r²SCAN gives orthorhombic ThRu2P2 (Pnma) a formation energy of -1.14 eV per atom. r2SCAN with HSE06 band edges predicts that Ca_i in orthorhombic Ba3CaSi2 (Ibam) (remark: further charges may be stable) has a transition level above valence band (+2/+1) of 0.33 eV, a transition level below conduction band (+2/+1) of 0.01 eV, a transition level above valence band (+1/0) of 0.34 eV and a transition level below conduction band (+1/0) of 0.00 eV. r²SCAN predicts that the (010) surface of La4PdAu3 (Pmm2) (ending in La2PdAu over La2Au2) has a work function of 2.96 eV. r²SCAN gives tetragonal CaMg2In9 (P4/mmm) a nearest neighbours (Mg–In) of 3.20 Å, a nearest neighbours (In–In) of 3.22 Å and a nearest neighbours (Ca–In) of 3.28 Å. HSE06 predicts that Te_Cd in orthorhombic HgCdTe2 (Pmn21) has a transition level above valence band (+2/+1) of 0.10 eV, a transition level below conduction band (+2/+1) of 0.61 eV, a transition level above valence band (+1/0) of 0.20 eV and a transition level below conduction band (+1/0) of 0.52 eV. r²SCAN predicts that orthorhombic TaMnFe (Imma) has a volume of 13.6 Å³ per atom. r²SCAN predicts that La3NiAl3Sn2 (P-62m) has a field gradient Vzz (La) of 4.43 ×10²¹ V/m², a field gradient's asymmetry (La) of 0.85, a quadrupole coupling size (La) of 22.0 MHz, a highest NQR line (La) of 4.36 MHz, a field gradient Vzz (Ni) of 1.88 ×10²¹ V/m² and a field gradient's asymmetry (Ni) of 0.00. r²SCAN gives monoclinic Cr3Al2Ge4 (C2) a largest atomic moment of 1.97 μB, a magnetisation of 0.00 T, a size of the spin polarisation at Fermi level of 0.00 % and a lead of parallel spins over the best other order of -50 meV per magnetic atom. HSE06 gives tetragonal LiReO2F4 (P-421m) a calculated least direct gap of 5.01 eV, a calculated band gap with spin-orbit coupling of 4.88 eV and a calculated least direct gap with spin-orbit coupling of 4.89 eV. r2SCAN+rVV10 gives orthorhombic In5SnBi2 (Pbam) a permittivity at 633 nm (ε1) of -32 and a permittivity at 633 nm (ε2) of 25. vdW-DF3-opt1 predicts that vacancy-ordered double perovskite Cs2PtCl6 has a calculated band gap of 1.73 eV. Measurements on it find an optical gap of 2.16 eV (powder). r2SCAN+rVV10 predicts that amorphous AlHfMgSiOxNy (Al:Hf:Mg:Si = 48:26:21:5, O:N = 57:43) (remark: a learned potential made the glass) has a density of 5.154 g/cm³, a Young's modulus of 159.115 GPa, a mean coordination of the cations of 4.641, a mean bond length of 1.970 Å and a formation energy of -2.420 eV/atom.